Simulation summary

SevenNet-l3i5 (machine-learned potential) predicts that NbTi₃CN₃ (P4mm, tetragonal) has an atomic volume of 10 Å³/atom.

MACE-MPA-0 (machine-learned potential) gives kesterite-type SnZnCu₂S₄ (+1.6% (001) biaxial strain, out-of-plane dimension fixed) an E_strain of 4.278 meV atom⁻¹ and a ⟨σ_∥⟩ (tension positive) of 2.020 GPa.

PBE+D3(BJ) predicts that Al₂PSb (P-4m2, tetragonal) (-2% uniaxial deformation along [100]) has an atomic volume of 24 Å³/atom.

DFT (PBEsol) gives Cu₂LuSi₂ (I4/mmm, tetragonal) (at the lattice parameters of CaCu₂Si₂) an electrical resistivity at 300 K of 12 μΩ cm.

DFT (PBEsol) predicts that AlCo₂Ta (P4/mmm, tetragonal) has a lowest optical-branch frequency at the BZ center (negative for an imaginary mode) of 144.1 cm^-1, a phonon resistivity ρ_ph perpendicular to c at T = 300 K of 20.84 μΩ cm, a ρ_ph(300 K) along c of 13.17 μΩ cm, an electron-phonon coupling strength λ of 0.595 and an electron mean free path (EMFP) at 300 K of 8.163 nm.

r2SCAN, with a core hole predicts that Ni₂AcSb₂ (P4/nmm, tetragonal) (element: Ni) has a mean E_B(Ni 2p3/2) with the core hole included of 852.22 eV and a range of Ni 2p3/2 core-level binding energies across sites of 0.45 eV.

r2SCAN meta-GGA gives Co₃Ta (I4/mmm, tetragonal) a density of 12.27 g/cm^3, a decomposition energy ΔE_d (compound minus competing phases) of 76 meV atom⁻¹, a cohesive energy (E_coh) of 5.56 eV/atom and an electronic DOS g(E_F) of 0.86 per eV per atom. When Co3Ta (α, Cu3Au type, Pm-3m) is measured, the density is 12.25 g/cm³ (X-ray density, metastable phase, X-ray diffraction).

r2SCAN+rVV10 predicts that HfHCl (R-3m, rhombohedral) has a net spin moment of 0.0 Bohr magnetons per atom.

HSE06 hybrid DFT predicts that CrMg₃S₄ (I4/mcm, tetragonal) has a calculated smallest direct gap of 2.29 eV and a density of 3.02 g/cm^3.

DFT (PBEsol) gives hexagonal ZnS a density of 4.199 g/cm^3, an average distance from each atom to its closest neighbor of 2.321 Å, an a-axis lattice constant of 3.785 Å, a lattice parameter c of 6.213 Å and a mean distance between the sulfur site and the 4 closest atoms of 2.322 Å. As measured, it has a density of 4.09 g/cm³ (wurtzite 2H, X-ray density) and a = 3.823, c = 6.261 Å (diffraction).

r2SCAN+rVV10 predicts that Cd₂TlCl₇ (R-3m, rhombohedral) has an atomic volume of 29 Å³/atom.

r2SCAN meta-GGA gives SnTiSb (Fddd, orthorhombic) a net spin moment of 0.0 Bohr magnetons per atom.

r2SCAN meta-GGA gives PdLi₆I₈ (Fm-3m, cubic) an atomic volume of 29 Å³/atom.

r2SCAN+rVV10 gives UBi₂O₆ (P-3m1, trigonal) an E_f of -2.3 eV/atom.

r2SCAN+U gives MnCrO4 (P21/c) a density of 5.05 g/cm^3.

DFT-LDA gives Zn₃CaO₄ (Amm2, orthorhombic) (-1% isotropic strain within the (010) plane) (remark: doubtful) a direction-averaged hole mass m_h (harmonic mean) of 0.795 m0.

DFT (PBE) predicts that a sulfur substitutional on fluorine (next to 3 F, 1 Lu, 3 O and 3 Y) in YLuO₂F₂ (R3m, rhombohedral) (substitution level 1/8) has a total magnetization of the cell of 1 Bohr magnetons and a highest spin magnetic moment among all atomic sites of 0.527 Bohr magnetons.

r2SCAN meta-GGA gives Ga₂Au₅Nb (Pmc2₁, orthorhombic) (spin-restricted) a calculated electronic band gap of 0.0 eV.

r2SCAN meta-GGA gives Sn₂IrCa (Cmcm, orthorhombic) an atomic volume of 22 Å³/atom.

DFT (PBEsol) predicts that PdK₂Br₄ (P4/mmm, tetragonal) (+3% uniaxial deformation along [001]) has a calculated electronic band gap of 1.2 eV. In experiments on unstrained PdK2Br4 (P4/mmm), the optical gap is 1.82 eV (single crystal, 8 K, optical absorption).

DFT-LDA predicts that purple plague (Al₂Au) (Fm-3m, cubic) (+2% isotropic strain within the (001) plane) has a calculated electronic band gap of 0.0 eV. In experiments on unstrained Al2Au (Fm-3m), the band gap is 0 eV (a metal, no gap).

r2SCAN meta-GGA gives Na3Ag2Au7 (R-3m) a density of 11.32 g/cm^3, a decomposition energy ΔE_d (compound minus competing phases) of 31 meV atom⁻¹, a cohesive energy (E_coh) of 3.02 eV/atom and an electronic DOS g(E_F) of 0.22 per eV per atom.

r2SCAN meta-GGA predicts that ZrMgF₆ (R-3, rhombohedral) has an atomic volume of 15 Å³/atom.

isotropic Eliashberg theory in r2SCAN gives Zr2MoTc3 (R-3m) a T_c (iso. Eliashberg, r2SCAN) of 8.3 K.

r2SCAN meta-GGA gives Sn₂Re₃W₅Ta₁₀ (R-3m, rhombohedral) an elastic shear modulus of 111 GPa and an E of 288 GPa.

DFT (PBEsol) predicts that Ca₂PI (R-3m, rhombohedral) has a bulk modulus of 37 GPa.

r2SCAN meta-GGA predicts that Pb2NiTeO6 (C2/m) has an atomic volume of 13 Å³/atom.

r2SCAN meta-GGA gives NpB₆ (Pm-3m, cubic) a maximum magnetic moment on an individual atom of 3.79 Bohr magnetons, a saturation magnetization of 0.00 T, a modulus of the electron spin polarization P(E_F) of 0.0 % and an energy by which FM order is favored over the best competing order of -252 meV per magnetic atom.

r2SCAN+rVV10 gives InCa₅Sb₂ (I4/mcm, tetragonal) an E_f of -0.9 eV/atom.

r2SCAN meta-GGA predicts that ThCs₂Cl₆ (P-3m1, trigonal) has a density of 3.82 g/cm^3, a decomposition energy ΔE_d (compound minus competing phases) of -98 meV atom⁻¹ and a cohesive energy (E_coh) of 4.17 eV/atom.

r2SCAN meta-GGA predicts that NaHf2RuAu2 (P4/mmm) has a net spin moment of 0.0 Bohr magnetons per atom.

PBE activation and segregation energies in a Korhonen-type stress, solute and void model gives Cu(0.41% Zr) with Σ5(310) grain boundaries and 30 nm grain size a common logarithm of the failure time t_f in hours of 6.26.